melt-quenched amorphous (ZrO2)0.641(Bi2O3)0.105(TiO2)0.177(HfO2)0.077; r2SCAN+rVV10 (remark: a learned potential made the glass); vibrational entropy at 300 K 2.45 k_B per atom; zero-point energy 65.6 meV/atom
CaCu5-type LaNi5; PBEsol+DMFT at 600 K with a fixed double counting, paramagnetic; paramagnet's gap by DMFT 0.0 eV; mass enhancement by DMFT 1.73; electronic heat capacity coefficient γ by DMFT, per formula unit 39.1 mJ/(mol K²); largest instantaneous local moment along one axis by DMFT 1.03 μB; paramagnet's largest lasting local moment along one axis by DMFT 0.19 μB; vs measured: band gap 0 eV (a metal, no gap), Sommerfeld coefficient 36.48 mJ/(mol K²) (from data at 1-5 K, heat capacity)
tetragonal BrFPb (P4/nmm, #129); r2SCAN meta-GGA; isochoric heat capacity (50 K) 37.2 J/(mol K); isochoric heat capacity (100 K) 57.6 J/(mol K); isochoric heat capacity (200 K) 69.3 J/(mol K); isochoric heat capacity (298 K) 72.3 J/(mol K); isochoric heat capacity (600 K) 74.1 J/(mol K); isochoric heat capacity (1000 K) 74.7 J/(mol K)
hexagonal C2GaPV4 (P-6m2, #187); r2SCAN meta-GGA; energy above hull 0.0 meV/atom; cohesive energy 5.70 eV/atom; states at Fermi level 0.50 per eV per atom; unenhanced Sommerfeld coefficient 9.44 mJ/(mol K²); density 5.97 g/cm³
orthorhombic CeGdS2Se4 (Amm2, #38); r2SCAN+rVV10; energy above hull 1 meV/atom; cohesive energy 4.69 eV/atom; states at Fermi level 0.37 per eV per atom; unenhanced Sommerfeld coefficient 6.96 mJ/(mol K²); density 6.21 g/cm³
rhombohedral CRhTi2 (R-3m, #166); r2SCAN meta-GGA; energy above hull 116 meV/atom; cohesive energy 6.41 eV/atom; states at Fermi level 0.59 per eV per atom; unenhanced Sommerfeld coefficient 5.56 mJ/(mol K²); density 6.90 g/cm³
tetragonal Bi2BrLuO4 (P4/mmm, #123); r2SCAN meta-GGA; isochoric heat capacity (50 K) 53.6 J/(mol K); isochoric heat capacity (100 K) 97.6 J/(mol K); isochoric heat capacity (200 K) 147.2 J/(mol K); isochoric heat capacity (298 K) 170.4 J/(mol K); isochoric heat capacity (600 K) 191.2 J/(mol K); isochoric heat capacity (1000 K) 196.8 J/(mol K)
orthorhombic Ca2Ir5Si4 (Fmmm, #69); r2SCAN meta-GGA; energy above hull 96 meV/atom; cohesive energy 6.18 eV/atom; states at Fermi level 0.40 per eV per atom; unenhanced Sommerfeld coefficient 10.3 mJ/(mol K²); density 10.08 g/cm³; formation energy with spin-orbit coupling -0.840 eV/atom
hexagonal LaNiP (P63/mmc, #194); r2SCAN, quasi-harmonic to first order, at constant pressure, with the electrons' part, if any; heat capacity at constant pressure at 300 K by r2SCAN 72.3 J/(mol K)
trigonal Bi2O6Sr (P-31m, #162); DFT (PBEsol); lowest optical phonon at the zone centre (negative if imaginary) 81.67 cm⁻¹; mean linear thermal expansion coefficient at 300 K 6.967 10⁻⁶/K; mean Grüneisen parameter at 300 K 0.705; heat capacity at constant pressure at 300 K 183.06 J/(mol K); entropy at 298.15 K 218.97 J/(mol K)
BaLa2In2 (P4/mbm); r2SCAN meta-GGA; energy above hull 43 meV/atom; cohesive energy 3.45 eV/atom; states at Fermi level 1.06 per eV per atom; unenhanced Sommerfeld coefficient 12.50 mJ/(mol K²); density 6.26 g/cm³
orthorhombic Ba3Pt2Sb3 (Cmcm, #63); r2SCAN+rVV10; energy above hull 26 meV/atom; cohesive energy 4.50 eV/atom; states at Fermi level 0.24 per eV per atom; unenhanced Sommerfeld coefficient 4.48 mJ/(mol K²); density 7.77 g/cm³; formation energy with spin-orbit coupling -1.065 eV/atom
tetragonal AuMo2 (I4/mmm, #139), P = 5 GPa; PBEsol+DMFT; electronic heat capacity coefficient γ 5.679 mJ/(mol K²)
amorphous Ta55Si45 oxide; r2SCAN+rVV10 (remark: a learned potential made the glass); vibrational entropy at 300 K 2.13 k_B per atom; zero-point energy 85.6 meV/atom
anatase (O2Ti); a learned potential, harmonic, at constant volume, without any electrons' part, on a structure that the potential relaxed and DFT didn't; harmonic heat capacity at 298 K by a learned potential 54.6 J/(mol K); vs measured: heat capacity 55.3 J/(mol K) (anatase, 298.15 K)
Hf2ZrNi9 (P4/mmm); r2SCAN meta-GGA; energy above hull 39 meV/atom; cohesive energy 5.47 eV/atom; states at Fermi level 0.18 per eV per atom; unenhanced Sommerfeld coefficient 5.3 mJ/(mol K²); density 10.65 g/cm³; formation energy with spin-orbit coupling -0.448 eV/atom
Ba2Zn3 (Cmcm); r2SCAN meta-GGA; energy above hull 33 meV/atom; cohesive energy 1.88 eV/atom; states at Fermi level 0.80 per eV per atom; unenhanced Sommerfeld coefficient 9.45 mJ/(mol K²); density 4.94 g/cm³
NbVW2 (P4/mmm); PBEsol+DMFT; electronic heat capacity coefficient γ 7.044 mJ/(mol K²)
tetragonal GePt9Sn2 (P4/mmm, #123); r2SCAN meta-GGA; energy above hull 48 meV/atom; cohesive energy 5.46 eV/atom; states at Fermi level 0.32 per eV per atom; unenhanced Sommerfeld coefficient 9.0 mJ/(mol K²); density 17.93 g/cm³; formation energy with spin-orbit coupling -0.290 eV/atom
monoclinic AtCuO6Sr2 (C2/m, #12); r2SCAN meta-GGA; energy above hull 11 meV/atom; states at Fermi level 0.14 per eV per atom; unenhanced Sommerfeld coefficient 3.3 mJ/(mol K²); density 6.76 g/cm³; formation energy with spin-orbit coupling -1.567 eV/atom
tetragonal Ag2Au2InMgSc2 (P-4m2, #115); r2SCAN meta-GGA; energy above hull 35 meV/atom; cohesive energy 3.63 eV/atom; states at Fermi level 0.46 per eV per atom; unenhanced Sommerfeld coefficient 8.72 mJ/(mol K²); density 9.27 g/cm³; formation energy with spin-orbit coupling -0.555 eV/atom
tetragonal CaGaTi (P4/nmm, #129), at the lattice parameters of CaScGa; PBEsol+DMFT; electronic heat capacity coefficient γ 6.549 mJ/(mol K²)
tetragonal Ag4Cd7La (I41/a, #88), element: La; a learned potential, harmonic, on a structure that the potential relaxed and DFT didn't; ratio of the lowest phonon gap's upper edge to its lower (1 if there is no gap) by a learned potential 1; zero-point energy by a learned potential 18.3 meV per atom; vibrational entropy at 298 K by a learned potential 556 J/(mol K); mean frequency of La's vibrations by a learned potential 74 cm⁻¹; root-mean-square displacement of La along one axis at 298 K by a learned potential 0.113 Å
In2Ti3, film with its surfaces parallel to the (10-11) planes, approximately 8 Å thick, {411} in cubic notation; PBEsol+DMFT; electronic heat capacity coefficient γ 21.280 mJ/(mol K²)